We ran r2SCAN on AgGa₆La in #123 and found that its D(E) averaged from about 0.2 eV below to about 0.2 eV above EF is 0.229 states/eV per atom.
We ran r²SCAN+rVV10 on the (100) surface plane of La₃N₃Ni₂P₂ in #139 (film 3.8 angstroms in thickness) and found that its D(E) averaged from about 0.2 eV below to about 0.2 eV above EF is 0.494 states/eV per atom.
When the (101̄0) surface plane of BiCuYb in #186 (film 4.0 angstroms in thickness) is calculated with PBEsol (remark: doubtful), the D(E) averaged from about 0.2 eV below to about 0.2 eV above EF is 2.881 states/eV per atom.
When ordered In₀.₅Al₁.₅NP in #35 (in the InAl₃N₂As₂ lattice) is calculated with HSE06, the D(E) averaged from about 0.2 eV below to about 0.2 eV above EF is 0.137 states/eV per atom.
When CGe₄Si in #156 (-3% (0001) biaxial strain) is calculated with GFN1-xTB (tight binding), the D(E) averaged from about 0.2 eV below to about 0.2 eV above EF is 0.150 states/eV per atom, the E_strained − E_unstrained is 16.67 meV/atom and the average in-plane stress (σxx + σyy)/2 (tensile > 0) is -4.857 GPa.
When Ga₂LaNiPt₄ in #166 is calculated with vdW-DF2, the D(E) averaged from about 0.2 eV below to about 0.2 eV above EF is 0.718 states/eV per atom.
When AlCu₂ in #15 is calculated with r2SCAN, the D(E) averaged from about 0.2 eV below to about 0.2 eV above EF is 0.283 states/eV per atom.
When Ag₄CSSr in #187 is calculated with PBEsol+D3(BJ)+SOC, the D(E) averaged from about 0.2 eV below to about 0.2 eV above EF is 0.269 states/eV per atom.
When C₂N₂Nb₃Ti in #25 is calculated with r2SCAN, the D(E) averaged from about 0.2 eV below to about 0.2 eV above EF is 0.352 states/eV per atom.
Measurements on unstrained Mn2AlB2 (Cmmm) find an ordered moment of 0.71 μB (for Mn, 1.6 K, neutron powder diffraction). We ran r2SCAN on manganese aluminum boride MAB phase (+3% (001) biaxial strain, out-of-plane dimension fixed) and found that its D(E) averaged from about 0.2 eV below to about 0.2 eV above EF is 0.715 states/eV per atom, its spin polarisation in the vicinity of the Fermi level is -46.67 %, its max. atomic spin moment ms is 2.279 μB, its E_strained − E_unstrained is 32.48 meV/atom and its average in-plane stress (σxx + σyy)/2 (tensile > 0) is -0.229 GPa.
When Ga₄MgSr in #187 is calculated with vdW-DF-cx, the D(E) averaged from about 0.2 eV below to about 0.2 eV above EF is 0.267 states/eV per atom.
When TaP4 in C2/c is calculated with r2SCAN, the D(E) averaged from about 0.2 eV below to about 0.2 eV above EF is 0.354 states/eV per atom.
When HfNiSi₂ in #63 is calculated with PBEsol, the D(E) averaged from about 0.2 eV below to about 0.2 eV above EF is 0.193 states/eV per atom, the Voigt–Reuss–Hill shear modulus is 79.87 GPa, the VRH-averaged elastic modulus E is 208.0 GPa, the Hill-averaged Poisson ratio is 0.302, the longitudinal acoustic velocity (polycrystalline average) is 5.716 km s⁻¹ and the transverse elastic wave velocity in the polycrystal is 3.043 km s⁻¹.
We ran PBEsol on the (110) surface plane of Mg₃Ru₂Y₄ in #10 (film 6.8 angstroms in thickness) and found that its D(E) averaged from about 0.2 eV below to about 0.2 eV above EF is 0.745 states/eV per atom.
When SnGe5Si2 in Cmm2 is calculated with TPSS, the D(E) averaged from about 0.2 eV below to about 0.2 eV above EF is 0.028 states/eV per atom.
We ran OFR2 on the (110) surface plane of GaGe₃Ti₂ in #38 (film 7.7 angstroms in thickness) and found that its D(E) averaged from about 0.2 eV below to about 0.2 eV above EF is 0.530 states/eV per atom.
When AlMo₂Rh in #139 is calculated with HSE06, the D(E) averaged from about 0.2 eV below to about 0.2 eV above EF is 0.474 states/eV per atom and the mean Fermi velocity ⟨vF⟩ is 7.712 10⁵ m/s.
When Cu₇Rh in #187 is calculated with WC, the D(E) averaged from about 0.2 eV below to about 0.2 eV above EF is 0.411 states/eV per atom.
We ran HSE06 on B₂CoMo₂ in #71 and found that its D(E) averaged from about 0.2 eV below to about 0.2 eV above EF is 0.415 states/eV per atom.
When CuRu₂ in #139 (in the Ru₂Pt lattice) is calculated with HSE06, the D(E) averaged from about 0.2 eV below to about 0.2 eV above EF is 0.622 states/eV per atom and the mean Fermi velocity ⟨vF⟩ is 6.046 10⁵ m/s.
We ran OFR2 on TiMoAl2 in Imm2 and found that its D(E) averaged from about 0.2 eV below to about 0.2 eV above EF is 0.705 states/eV per atom and its mean Fermi velocity ⟨vF⟩ is 2.644 10⁵ m/s.
When CoGaRuTi in #216 (at 8 GPa) is calculated with rSCAN, the D(E) averaged from about 0.2 eV below to about 0.2 eV above EF is 0.108 states/eV per atom.
When Ti3WPd2 in Cmmm (at 1.5 GPa) is calculated with HSE06, the D(E) averaged from about 0.2 eV below to about 0.2 eV above EF is 0.711 states/eV per atom.
When chrome carbide (Cr₃C₂) in #127 is calculated with PBEsol (remark: doubtful: the cell's symmetry or starting geometry may have kept it from a lower structure), the D(E) averaged from about 0.2 eV below to about 0.2 eV above EF is 0.930 states/eV per atom.
When Mo₄Ti in #166 is calculated with MGGAC, the D(E) averaged from about 0.2 eV below to about 0.2 eV above EF is 0.504 states/eV per atom.